First-principles data

- Sr4PdTi3O12 (P-1): r2SCAN meta-GGA (remark: without LO-TO splitting) maximum zone-center phonon frequency (no LO-TO splitting) 822 cm^-1
- Nb4CoNi3Ge4 (I-42m): PET-OMat-S (machine-learned potential) (remark: without LO-TO splitting) maximum zone-center phonon frequency (no LO-TO splitting) 310 cm^-1
- Rh3NiAl4 (P4/mmm): MACE-MPA-0 (machine-learned potential) (remark: without LO-TO splitting) maximum zone-center phonon frequency (no LO-TO splitting) 367 cm^-1
- AgMnCr4S8 (F-43m): r2SCAN meta-GGA (remark: without LO-TO splitting) maximum zone-center phonon frequency (no LO-TO splitting) 385 cm^-1
- Y3Fe2Zn (P4/mmm): MACE-MPA-0 (machine-learned potential) (remark: doubtful: it relaxed to a cell whose proportions differ from the given one's by over 8%; without LO-TO splitting) maximum zone-center phonon frequency (no LO-TO splitting) 153 cm^-1
- BaSr2CrO5 (I4/mcm): r2SCAN+U (remark: without LO-TO splitting) maximum zone-center phonon frequency (no LO-TO splitting) 780 cm^-1
- KBS4O12Cl4 (Cc): r2SCAN meta-GGA (remark: has imaginary modes; without LO-TO splitting) maximum zone-center phonon frequency (no LO-TO splitting) 1414 cm^-1
- ordered Sc0.5In0.5N (P4/nmm): DFT (PBEsol) (remark: without LO-TO splitting) maximum zone-center phonon frequency (no LO-TO splitting) 586 cm^-1
- BeCdO2 (P-4m2): r2SCAN+D3(BJ) (remark: without LO-TO splitting) maximum zone-center phonon frequency (no LO-TO splitting) 723 cm^-1
- urea (CH4N2O) (P-421m), at 4 GPa: r2SCAN+D3(BJ) (remark: without LO-TO splitting) maximum zone-center phonon frequency (no LO-TO splitting) 3597 cm^-1 [observed: CH4N2O (P-421m): highest zone-centre phonon = 3453 cm⁻¹ (film, FTIR transmission)]
- Bi2SiO5 (Cmc2_1): r2SCAN meta-GGA (remark: without LO-TO splitting) maximum zone-center phonon frequency (no LO-TO splitting) 1032 cm^-1
- ZrPt2SSe5 (P3m1), uniaxial ε_[0001] = +2.25%, ε⊥ = 0: r2SCAN+D3(BJ) (remark: without LO-TO splitting) maximum zone-center phonon frequency (no LO-TO splitting) 316 cm^-1
- Cs2UO4 (I4/mmm): DFT (PBEsol) (remark: without LO-TO splitting) maximum zone-center phonon frequency (no LO-TO splitting) 661 cm^-1
- Al7P2As3Sb2 (R3m): PET-OMAD-S+D3(BJ) (machine-learned potential) (remark: without LO-TO splitting) maximum zone-center phonon frequency (no LO-TO splitting) 448 cm^-1
- K2NaInP2 (Ibam): r2SCAN+rVV10 (remark: without LO-TO splitting) maximum zone-center phonon frequency (no LO-TO splitting) 273 cm^-1
- Ti2PdAg (Fm-3m): r2SCAN meta-GGA (remark: without LO-TO splitting) maximum zone-center phonon frequency (no LO-TO splitting) 206 cm^-1